First-principles data

Q: What does PBEsol give for GaBAsSb in R3m?
A: The C13 is 33.62 GPa, the C33 is 192.2 GPa, the C44 is 48.89 GPa, the Poisson's ratio (Voigt–Reuss–Hill average) is 0.216, the theoretical Vickers hardness (Hv, empirical model) is 8.800 GPa and the polycrystalline P-wave velocity is 5.320 km s⁻¹.

Q: What does r²SCAN give for La2Pt3Zn in P63/mmc, no. 194?
A: The mass density is 12.94 g/cm^3, the energy above the lowest-energy combination of other phases is 65 meV per atom, the cohesive energy (E_coh) is 5.44 eV/atom and the Fermi-level density of states is 0.45 per eV per atom.

Task: estimate the r2SCAN+rVV10 result for TaBrCl4 in Pmmn, no. 59.
Answer: calculated Eg 3.21 eV

As measured, CeRhSb (Pnma) has a volume of 22.53 Å³/atom (293 K, diffraction).
Q: What does PBE give for CeRhSb in Pnma?
A: The average volume per atom is 22.3 Å³ per atom.

Measurements on AlAs (F-43m) at ambient pressure find a smallest direct gap of 3.02 eV (298 K, at zone centre).
Q: What does HSE06 give for zinc-blende AlAs in F-43m (at 2 GPa)?
A: The calculated minimum direct energy gap is 3.039 eV.

Q: What does r2SCAN+rVV10 give for NiSeS in Pca21?
A: The mass density is 5.42 g/cm^3, the energy above the lowest-energy combination of other phases is 105 meV per atom and the cohesive energy (E_coh) is 3.86 eV/atom.

Task: estimate the r2SCAN+U result for CoNbO4 in C2/m, no. 12 (no spin).
Answer: mass density 5.08 g/cm^3

Task: estimate the HSE06 result for Cu3AgP8 in P-1, no. 2.
Answer: average volume per atom 16.9 Å³ per atom

Q: What does GFN1-xTB (tight binding) give for fcc iridium in Fm-3m, no. 225 (+3.6% uniaxial strain along [001], other dimensions held)?
A: The strain energy is 21.75 meV per atom and the uniaxial stress (tension positive) is 11.02 GPa.

Task: estimate the r²SCAN result for LiCuNb2S4(0001) in R-3m, no. 166.
Answer: γ_surf 0.62 J/m2

As measured, CdTe (F-43m) has a hole mass of 0.72 m_e, a shear modulus of 14 GPa (polycrystal, 298 K), a Young's modulus of 37.3 GPa, a C11 of 55.7 GPa (zincblende) and a C12 of 36.8 GPa (298 K).
Task: estimate the PBEsol result for zinc-blende CdTe in F-43m.
Answer: harmonic mean of the directional hole effective masses 0.133 m₀, GH 14.08 GPa, aggregate Young's modulus Y (VRH) 37.97 GPa, C11 53.18 GPa and C12 36.12 GPa

Q: What does HSE06 give for CaBiO2Br in I4mm, no. 107?
A: The calculated Eg^dir is 3.48 eV.